{"formula": "rock-salt cesium fluoride", "case": "-2% (001) biaxial strain", "xc": "DFT-PBEsol", "lowest optical-branch frequency at the BZ center (negative for an imaginary mode) [cm⁻¹]": 100.5}
{"formula": "CdTe containing 10^18.3 Li atoms/cm³, grown at 1000 °C and anion richness 0.3 (0 = anion-poor, 1 = anion-rich)", "xc": "HSE (33% exchange) defect energies with mass action", "log10 of the p-type carrier density in 1/cm³": 17.20, "log10 of the compensating charge density in cm⁻³": 17.94, "decimal logarithm of the solubility in atoms per cubic centimetre": 21.22, "dopant supersaturation [eV]": -0.619}
{"formula": "orthorhombic NbVB2", "sg": "Amm2", "xc": "DFT-r2SCAN", "atomic volume [Å³ per atom]": 10.3}
{"formula": "hexagonal strontium digallide", "sg": "P6/mmm", "xc": "DFT-r2SCAN", "N(E) within ~0.2 eV of EF [states/eV per atom]": 0.395, "mean carrier speed at the Fermi energy [10⁵ m/s]": 5.699}
{"formula": "tetragonal EuCr2Si2B", "sg": "P4/mmm", "xc": "DFT-PBE", "D_calc [g/cm^3]": 6.13, "ΔE vs. competing phases [meV atom⁻¹]": 126, "crystal binding energy relative to isolated atoms [eV atom⁻¹]": 4.64, "density of states at the Fermi energy [per eV per atom]": 0.85}
{"formula": "hcp yttrium", "xc": "CHGNet 0.3.0 (machine-learned potential)", "lowest optical-branch frequency at the BZ center (negative for an imaginary mode) [cm⁻¹]": 46.48}
{"formula": "cubic Ac4As3Br", "sg": "Pm-3m", "xc": "DFT-r2SCAN", "r2SCAN resistivity of a square wire of width 8 nm at 300 K [micro-ohm cm]": 51.3}
{"formula": "TiSi", "sg": "Fm-3m", "xc": "optB88-vdW", "bulk modulus K [GPa]": 114}
{"formula": "hexagonal PtTaS2", "sg": "P63/mmc", "xc": "DFT-r2SCAN", "atomic volume [Å³ per atom]": 17.4}
{"formula": "trigonal Si2CGe", "sg": "P3m1", "case": "(11-20)-oriented surface, 3.4 Å thick film", "xc": "MS2", "remark": "doubtful: it includes the strain energy of another functional's geometry", "γ_surf [J m-2]": 0.50}
{"formula": "orthorhombic Ca2BiCrO6", "sg": "Cmc21", "xc": "a test of r2SCAN+U's magnetic order (no splitting calculated)", "average altermagnetic spin splitting (HSE06) [eV]": 0.000}
{"formula": "rhombohedral LiMgH3", "sg": "R-3", "xc": "DFT-r2SCAN", "E_f [eV atom⁻¹]": -0.33}
{"formula": "TiRu", "sg": "Pm-3m", "case": "on the lattice of ZrRu", "xc": "DFT-r2SCAN", "N(E) within ~0.2 eV of EF [states/eV per atom]": 0.242}
{"formula": "tetragonal sodium perrhenate", "sg": "I41/a", "case": "temperature: 300", "xc": "Boltzmann equation in r2SCAN", "κl,avg at T = 300 K (r²SCAN) [W/m·K]": 0.92, "κ_lat along the lowest-conductivity axis (T = 300 K, BTE, r²SCAN) [W/m·K]": 0.86, "anisotropy factor κ_lat(max)/κ_lat(min) at T = 300 K from the BTE with the r2SCAN meta-GGA": 1.10, "fraction of the phonon thermal conductivity carried by interband tunneling at 300 K (r2SCAN BTE) [%]": 26}
{"formula": "orthorhombic NaPtB", "sg": "Pbam", "xc": "DFT-r2SCAN", "net spin moment [Bohr magnetons per atom]": 0.00}
{"formula": "MoSe2, doped with 10^19.3 cm⁻³ Nb, grown at 800 °C with anion share 0.75", "xc": "VASP (PBEsol)", "remark": "an upper limit", "log10 of the compensating charge density in cm⁻³": 12}
{"formula": "wolframite-type ScTaO4", "sg": "P2/c", "xc": "DFT-r2SCAN", "ion-clamped dielectric constant": 4.66, "lowest optical phonon frequency at Γ [cm⁻¹]": 116, "highest zone-centre vibrational frequency including the LO shift [cm⁻¹]": 835, "average frequency ω_avg of the polar lattice vibrations [cm⁻¹]": 273, "ε_ionic": 17.6}
{"formula": "face-centered tetragonal indium", "xc": "DFT-r2SCAN", "N(E) within ~0.2 eV of EF [states/eV per atom]": 0.425, "mean carrier speed at the Fermi energy [10⁵ m/s]": 15.77, "intraband plasma frequency ωp (isotropic average) [eV]": 10.85, "basal-plane Drude plasma energy ħω_p [eV]": 11.09, "ħω_p,c [eV]": 10.36, "bulk resistivity × MFP, directional mean [10⁻¹⁶ Ω m²]": 7.110, "expt.": "plasma energy = 10.9 eV (unrestricted Drude plus two-Lorentz fit)"}
{"formula": "hexagonal Sr3Co(CN)3", "sg": "P63/m", "case": "temperature: 300", "xc": "Boltzmann equation in PET-OMat, on a structure that the potential relaxed and DFT didn't", "direction-averaged lattice thermal conductivity at 300 K from the phonon BTE with a machine-learning interatomic potential [W/m·K]": 1.33, "lattice thermal conductivity along the most conductive direction at 300 K from the Boltzmann transport equation with a machine-learned potential [W/m·K]": 1.74, "smallest eigenvalue of κ_lat (ML potential, phonon BTE, T = 300 K) [W/m·K]": 1.12, "κph anisotropy ratio (max/min, 300 K, MLFF + BTE)": 1.55, "isotopically pure mean κL at 300 K (MLIP, BTE) [W/m·K]": 1.34, "mean relative phonon linewidth at 300 K (BTE, machine-learning potential) [%]": 6.9}
{"formula": "tetragonal YBe2Al2", "sg": "I4/mmm", "xc": "DFT-r2SCAN", "r2SCAN resistivity of a square wire of width 8 nm at 300 K [micro-ohm cm]": 27.4}
{"formula": "orthorhombic K2UO3(O2)", "sg": "Immm", "xc": "r2SCAN+rVV10", "E_f [eV atom⁻¹]": -2.45}
{"formula": "monoclinic Ni2P3S", "sg": "P21", "xc": "DFT-HSE06", "computed band-gap energy [eV]": 0.00}
{"formula": "Ti2CGe MAX phase", "sg": "P63/mmc", "case": "+1.5% uniaxial deformation along [0001], cell otherwise fixed", "xc": "RPBE", "computed band-gap energy [eV]": 0.00, "expt.": "unstrained Ti2CGe (P63/mmc): band gap = 0 eV (a metal, no gap)"}
{"formula": "tetragonal SrGa2Te4", "sg": "I422", "xc": "DFT-r2SCAN", "E_f [eV atom⁻¹]": -0.88}
{"formula": "rhombohedral BiSbTe3", "sg": "R3m", "case": "2D form, 2 monolayers", "xc": "PBE+D3(BJ)", "energy of cleavage [J m-2]": 0.47}
{"formula": "BaMnSi2O6", "sg": "Pmn21", "xc": "r2SCAN+U", "atomic volume [Å³ per atom]": 15.2}
{"formula": "orthorhombic Li7Mn5As6", "sg": "C222", "xc": "DFT-PBE", "net spin moment [Bohr magnetons per atom]": 0.00}
{"formula": "magnesite (magnesium carbonate)", "sg": "R-3c", "case": "at a pressure of 6 GPa", "xc": "DFT-PBEsol", "lowest optical-branch frequency at the BZ center (negative for an imaginary mode) [cm⁻¹]": 222.7, "average lattice thermal conductivity at 300 K [W/m·K]": 20.40, "lattice thermal conductivity perpendicular to the c axis at 300 K [W/m·K]": 20.29, "lattice thermal conductivity κL along c at 300 K [W/m·K]": 20.62, "average κL at 300 K (isotopically pure) [W/m·K]": 20.79, "expt.": "MgCO3 (R-3c): thermal conductivity = 7.95 W/(m K) (polycrystal, 99% dense, 308 K, measured on a machined disk); MgCO3 (magnesite, R-3c) at ambient pressure: thermal conductivity = 5.82 W/(m K) (298 K, natural), thermal conductivity = 5.83 W/(m K) (polycrystal, 298 K, average over crystal orientations)"}
{"formula": "cubic InTaF6", "sg": "Fm-3m", "xc": "DFT-r2SCAN", "computed min. direct gap [eV]": 4.10}
{"formula": "Be", "sg": "P63/mmc", "xc": "DFT-r2SCAN", "N(E) within ~0.2 eV of EF [states/eV per atom]": 0.056, "intraband plasma frequency ωp (isotropic average) [eV]": 5.907, "basal-plane Drude plasma energy ħω_p [eV]": 6.348, "ħω_p,c [eV]": 4.905, "bulk resistivity × MFP, directional mean [10⁻¹⁶ Ω m²]": 19.06, "in-plane ρλ product [10⁻¹⁶ Ω m²]": 16.89}
{"formula": "UPtGe", "sg": "Imm2", "xc": "DFT-r2SCAN", "E_f [eV atom⁻¹]": -0.87}
{"formula": "Janus SnSSe", "case": "2D form, 4 monolayers", "xc": "PBE+D3", "energy of cleavage [J m-2]": 0.31}